composition	conventional cell volume (measured) [Å³]
YPO4 (I41/amd, Z = 4, diffraction)	286.5
FeP (Pna21, 8 atoms per cell, diffraction)	93.21
Mg3Sb2 (D5_2, P-3m1, 5 atoms per cell)	130.9
Ca3VN3 (Cmcm, Z = 4, diffraction)	449.1
Cs2CuO2 (I4/mmm, Z = 2, diffraction)	230.3
BAsO4 (P3121, 18 atoms per cell, diffraction)	184.5
BaNaFe2F9 (P21/c, Z = 4, diffraction)	707.5
Ti3AlC2 (P63/mmc, 12 atoms per cell, polycrystal, Rietveld refinement)	152.6
Ba3Tb2P4S16 (Pbcn, 100 atoms per cell, 293 K, diffraction)	2474
KH (Fm-3m, Z = 4, 293 K, synchrotron powder XRD)	185.6
Pb (fcc, Fm-3m, 4 atoms per cell, 298 K)	121.4
Li3N (P6/mmm, 4 atoms per cell)	45.24
ZnIn2S4 (Fd-3m, Z = 8, diffraction)	1188
CePt2 (Fd-3m, Z = 8, polycrystal, X-ray diffraction)	461.9
ZrP2H6O10 (P21, Z = 2, diffraction)	436.4
LaOF (R-3m, hexagonal axes, Z = 6, diffraction)	287.3
Sr2ScNiPO3 (P4/nmm, Z = 2, polycrystal, powder XRD)	248.3
K2MnO4 (Pnma, Z = 4, diffraction)	466.1
GeP2H14C5O2F4 (Cmce, 224 atoms per cell, 120 K, diffraction)	2204
Dy2O3 (I213, Z = 16, diffraction)	1201
C7H7BrN2S (P-1, Z = 2, 100 K, diffraction)	428.5
CdPt3 (α', ordered Cu3Au type, Pm-3m, Z = 1)	62.9
Ca2Fe2O5 (Pnma, Z = 4, 300 K, diffraction)	451.5
BiSe (nevskite, P-3m1, 12 atoms per cell)	345